{"formula": "monoclinic Ce(AsO4)Cl", "sg": "#12", "xc": "r2SCAN meta-GGA", "electrons per atom (filled shells, Ce 5d)": 1.4, "band centre from the valence band top (filled shells, Ce 5d) [eV]": -3.25, "electrons per atom (filled shells, Ce 4f)": 0.9, "band centre from the valence band top (filled shells, Ce 4f) [eV]": -1.59, "electrons per atom (filled shells, As 4s)": 0.6, "band centre from the valence band top (filled shells, As 4s) [eV]": -8.46}
{"formula": "rhombohedral WC2", "sg": "#166", "xc": "DFT (PBEsol)", "density of states within about 0.2 eV of the Fermi level [states/eV per atom]": 0.248}
{"formula": "monoclinic Sb2O5", "sg": "#15", "xc": "r2SCAN meta-GGA", "electron density of states mass [m_e]": 0.26, "effective density of conduction states at 300 K [per cm³]": 3.3e+18, "distance to the next conduction band [eV]": 3.57, "hole mass [m_e]": 3.8, "hole density of states mass [m_e]": 6.0, "effective density of valence states at 300 K [per cm³]": 3.7e+20}
{"formula": "NiAs-type AlAs", "sg": "P63/mmc", "case": "-1% uniaxial strain along [0001]", "xc": "GFN1-xTB (tight binding)", "remark": "doubtful: it relaxed to a cell whose proportions differ from the given one's by over 8%; without LO-TO splitting", "highest zone-center phonon [cm-1]": 287, "expt.": "unstrained AlAs (zinc blende, F-43m): highest zone-centre phonon = 363 cm⁻¹ (Raman)"}
{"formula": "HfZrTaSe6", "case": "free-standing 2D crystal", "xc": "DFT (PBEsol)", "density of states within about 0.4 eV of the Fermi level [states/eV per atom]": 0.354}
{"formula": "Ba3Sr6Ca2", "sg": "C2/m", "xc": "r2SCAN meta-GGA", "mean Bader charge (Ba) [e]": 0.12, "mean Bader charge (Sr) [e]": 0.14, "mean Bader charge (Ca) [e]": -0.61}
{"formula": "tetragonal CsRb2OsO4", "sg": "#119", "xc": "r2SCAN meta-GGA", "nearest neighbours (Os–O) [Å]": 1.84, "nearest neighbours (Rb–O) [Å]": 2.84, "nearest neighbours (Cs–O) [Å]": 3.08}
{"formula": "triclinic NaAlSnTe3Se", "sg": "#1", "xc": "AM05", "formation energy [eV/atom]": -0.47}
{"formula": "tetragonal In4Bi3Se", "sg": "#121", "xc": "DFT (PBEsol)", "elastic Debye temperature [K]": 121.8}
{"formula": "β-GaS", "sg": "#194", "case": "hydrogen interstitial defect, under the most favorable growth conditions for the defect", "xc": "r2SCAN+rVV10 with HSE06 band edges", "formation energy with Fermi level at valence band top (charge +1) [eV]": 0.83, "formation energy with Fermi level at valence band top (charge 0) [eV]": 2.29, "formation energy with Fermi level at valence band top (charge -1) [eV]": 3.18}
{"formula": "LiCrTe2", "sg": "P-3m1", "xc": "DFT (PBEsol)", "remark": "without LO-TO splitting", "highest zone-center phonon [cm-1]": 275}
{"formula": "monoclinic Li2Tl3InI6", "sg": "#12", "xc": "r2SCAN+rVV10", "mean Bader basin volume (Li) [Å³]": 4.5, "mean Bader basin volume (Tl) [Å³]": 33.5, "mean Bader basin volume (In) [Å³]": 30.6, "mean Bader basin volume (I) [Å³]": 49.4}
{"formula": "zircon (ZrSiO4)", "case": "substitutional carbon impurity at the oxygen site, 1/24 substitution", "xc": "DFT (PBEsol)", "substitution energy [eV]": 8.93}
{"formula": "hexagonal HfRh6SiP3", "sg": "#174", "xc": "r2SCAN meta-GGA", "reflectance (450 nm) [%]": 46, "reflectance (550 nm) [%]": 52, "reflectance (633 nm) [%]": 50, "reflectance (650 nm) [%]": 50}
{"formula": "C6H17Cl2N3O5Pt", "sg": "P-1", "xc": "HSE06 hybrid DFT", "calculated band gap [eV]": 4.05}
{"formula": "Pm-3m ScPt3 (111) deposited on P6/mmm ZrB2 (0001)", "xc": "r2SCAN+rVV10", "work of separation [J/m²]": 5.30, "shortest distance across [Å]": 2.23, "contact potential [eV]": -1.19}
{"formula": "orthorhombic BaSi2", "sg": "Pnma", "xc": "r2SCAN+rVV10", "bulk modulus [GPa]": 36, "expt.": "bulk modulus = 27.9 GPa"}
{"formula": "P4/nmm NdSF (001) on P31c Si3N4 (10-10)", "xc": "r2SCAN+rVV10 with HSE06 band edges", "remark": "4f levels left out", "valence offset (film less substrate) [eV]": -0.37, "conduction offset (film less substrate) [eV]": -4.45}
{"formula": "Pm-3m Ca3SnO (110) deposited on I-42d ZnSnP2 (110)", "xc": "r2SCAN+rVV10", "work of separation [J/m²]": 1.40, "shortest distance across [Å]": 2.72}
{"formula": "non-crystalline Sn0.69In0.22Ga0.09O1.85", "xc": "r2SCAN+rVV10", "remark": "a learned potential made the glass", "mean Born charge (Ga) [e]": 3.08, "mean Born charge (In) [e]": 3.36, "mean Born charge (O) [e]": -2.10, "mean Born charge (Sn) [e]": 4.11}
{"formula": "monoclinic C9H3Cl2NO2S", "sg": "#15", "xc": "r2SCAN+rVV10", "electrons per atom (filled shells, C 2p)": 2.4, "band centre from the valence band top (filled shells, C 2p) [eV]": -5.55, "electrons per atom (filled shells, H 1s)": 0.6, "band centre from the valence band top (filled shells, H 1s) [eV]": -6.76, "electrons per atom (filled shells, O 2p)": 4.0, "band centre from the valence band top (filled shells, O 2p) [eV]": -5.88}
{"formula": "L10 CoPt", "sg": "P4/mmm", "case": "-2% uniaxial strain along [001]", "xc": "TM", "volume [Å³/atom]": 13.0, "expt.": "unstrained CoPt (P4/mmm): volume = 13.34 Å³/atom (diffraction)"}
{"formula": "Pbcn FeAl3Si2 (100) deposited on P4_2/mnm SnO2 (101)", "xc": "r2SCAN+rVV10", "shortest distance across [Å]": 1.78, "interface dipole [eV]": -1.04}
{"formula": "P4/mmm TaRu (101) deposited on Fm-3m PbSe (100)", "xc": "r2SCAN+rVV10", "shortest distance across [Å]": 2.52, "interface dipole [eV]": 0.642}